Laboratory data

composition & method & cell volume [Å³] \\
\hline
LaH3CSO7 (P43, Z = 4, 293 K, diffraction) & experiment & 579.1 \\
C16H22N8O (C2, Z = 2, 120 K, diffraction) & experiment & 908.5 \\
Y2O3 (bixbyite, Ia-3, 80 atoms per cell) & experiment & 1192 \\
BiSCl (Pnma, Z = 4, diffraction) & experiment & 304 \\
Mo5As4 (Ti5Te4 type, I4/m, Z = 2) & experiment & 302.1 \\
PbC6O3N4H6 (P21/c, Z = 4, 298 K, diffraction) & experiment & 857.5 \\
MgLiAs (F-43m, 12 atoms per cell) & experiment & 239.5 \\
Na2AgSb (Cmcm, 16 atoms per cell, diffraction) & experiment & 423.9 \\
C3H4O3N (C2/c, Z = 8, 123 K, diffraction) & experiment & 808 \\
TlSb3F18 (P-3, Z = 2, 200 K, diffraction) & experiment & 659 \\
C4H3Br2 (P-1, Z = 2, 100 K, diffraction) & experiment & 264.5 \\
C7H14N4O5S (P1, 31 atoms per cell, 298 K, diffraction) & experiment & 270.1 \\
Cd2H6C6IN9 (Pnma, 96 atoms per cell, 90 K, diffraction) & experiment & 1517 \\
Na3CdSbSe4 (P21/c, Z = 4, 293 K, diffraction) & experiment & 944.8 \\
C5H9O3NS (P212121, 76 atoms per cell, 298 K, diffraction) & experiment & 741.8 \\
C7H5N2 (P-1, 28 atoms per cell, 296 K, diffraction) & experiment & 277.8 \\
KVCl3 (hexagonal, CsNiCl3 type, P63/mmc, Z = 2) & experiment & 246.6 \\
C8H7N3O3 (Cc, Z = 4, 120 K, diffraction) & experiment & 851.2 \\
Al2Au (Fm-3m, Z = 4, diffraction) & experiment & 216 \\
HfGeS (P4/nmm, Z = 2) & experiment & 103.5 \\
AlLi (δ (B32), Fd-3m, Z = 8) & experiment & 259.7 \\
NaMnPO4 (Pnma, 28 atoms per cell) & experiment & 331.7 \\
NaCrSe2 (F5_1 type, R-3m, hexagonal axes, 12 atoms per cell) & experiment & 241.9 \\
Mn7SiO12 (I-4c2, 160 atoms per cell, diffraction) & experiment & 1651 \\